DFT results

formula	symmetry	functional	remark	result	measured
SrV$_{2}$F$_{12}$	P-4m2, #115	r²SCAN and r²SCAN+rVV10	has imaginary modes	optical dielectric constant 2.32; refractive index 1.52; optical birefringence 0.014; normal-incidence reflectance below the band gap 0.043; α$_{e}$ 16.0 Å³ per formula unit; largest ω$_{LO}$ among the polar modes 825 cm⁻¹	-
TeO2	Fdd2	HSE06	-	optical dielectric constant 4.21; refractive index 2.05; optical birefringence 0.429; normal-incidence reflectance below the band gap 0.119; α$_{e}$ 5.91 Å³ per formula unit	TeO2 (alpha, tetragonal paratellurite, P41212): electronic permittivity 5.38 (single crystal, along c, 300 K, FT-IR reflectance); TeO2 (amorphous): refractive index 2.239 (at 486.1 nm, ellipsometry); TeO2 (tellurite, Pbca): size of the birefringence 0.35 (single crystal, at 671 nm)
CsDySiS4	P212121	HSE06	-	optical dielectric constant 4.22; refractive index 2.05; optical birefringence 0.192; normal-incidence reflectance below the band gap 0.119; α$_{e}$ 22.7 Å³ per formula unit	-
AgAlTe$_{2}$ (silver aluminum ditelluride)	I-42d, #122	HSEsol	-	optical dielectric constant 7.31; min. optical phonon freq. (Γ point) 35 cm⁻¹; highest Γ-point phonon frequency including LO–TO splitting 339 cm⁻¹	-
YPS$_{4}$ (yttrium thiophosphate)	P-1, #2	r²SCAN and r²SCAN+rVV10	-	optical dielectric constant 4.89; ionic dielectric constant 3.06; refractive index 2.21; optical birefringence 0.312; normal-incidence reflectance below the band gap 0.142; α$_{e}$ 19.1 Å³ per formula unit	-
MnSb$_{2}$Se$_{4}$	C2/m, #12	r²SCAN+rVV10 and PBEsol+U	-	optical dielectric constant 14.3; refractive index 3.78; optical birefringence 0.661; normal-incidence reflectance below the band gap 0.339; α$_{e}$ 35.6 Å³ per formula unit; largest ω$_{LO}$ among the polar modes 228 cm⁻¹	-
Zn$_{2}$P$_{2}$S$_{6}$ (zinc hexathiohypodiphosphate)	C2/m, #12	HSE06	-	optical dielectric constant 5.71; refractive index 2.39; optical birefringence 0.504; normal-incidence reflectance below the band gap 0.168; α$_{e}$ 28.9 Å³ per formula unit	-
Be$_{2}$PN$_{3}$	Cmc2$_{1}$, #36	HSE06	-	optical dielectric constant 4.29; refractive index 2.07; optical birefringence 0.046; normal-incidence reflectance below the band gap 0.122; α$_{e}$ 5.85 Å³ per formula unit	-
CaSbO$_{3}$	R3, #146	r2SCAN	has imaginary modes	optical dielectric constant 4.31; refractive index 2.08; optical birefringence 0.198; normal-incidence reflectance below the band gap 0.122; α$_{e}$ 8.73 Å³ per formula unit; largest ω$_{LO}$ among the polar modes 707 cm⁻¹	-
AgAuF$_{7}$	Pnma, #62	r²SCAN and HSE06	has imaginary modes	optical dielectric constant 3.11; ionic dielectric constant 1.50; refractive index 1.76; optical birefringence 0.298; normal-incidence reflectance below the band gap 0.076; α$_{e}$ 13.7 Å³ per formula unit	-
Ba$_{3}$Bi$_{2}$Te$_{2}$S$_{4}$	R-3m, #166	r²SCAN and r²SCAN+rVV10	-	optical dielectric constant 8.63; ionic dielectric constant 24.4; refractive index 2.94; optical birefringence 0.602; normal-incidence reflectance below the band gap 0.242; α$_{e}$ 60.9 Å³ per formula unit	-
AgGaGeSe4	I-4	r²SCAN and r²SCAN+rVV10	-	optical dielectric constant 7.26; ionic dielectric constant 2.60; refractive index 2.69; optical birefringence 0.021; normal-incidence reflectance below the band gap 0.210; α$_{e}$ 28.7 Å³ per formula unit	-
Cu$_{3}$TaSe$_{3}$S	R3m, #160	HSE06	-	optical dielectric constant 5.78; refractive index 2.41; optical birefringence 0.025; normal-incidence reflectance below the band gap 0.170; α$_{e}$ 26.1 Å³ per formula unit	-
MoMn$_{2}$P$_{12}$	C2/c, #15	r2SCAN	-	optical dielectric constant 19.6; ionic dielectric constant 6.51; refractive index 4.42; optical birefringence 0.108; normal-incidence reflectance below the band gap 0.399; α$_{e}$ 44.6 Å³ per formula unit	-
ScTaO$_{4}$ (scandium orthotantalate)	I-4m2, #119	r2SCAN	-	optical dielectric constant 4.36; min. optical phonon freq. (Γ point) 104 cm⁻¹; highest Γ-point phonon frequency including LO–TO splitting 828 cm⁻¹; mean polar phonon frequency 131 cm⁻¹	-
Ga$_{3}$AlP$_{4}$	I-42m, #121	HSE06	-	optical dielectric constant 8.46; refractive index 2.91; optical birefringence 0.000; normal-incidence reflectance below the band gap 0.238; α$_{e}$ 27.7 Å³ per formula unit	-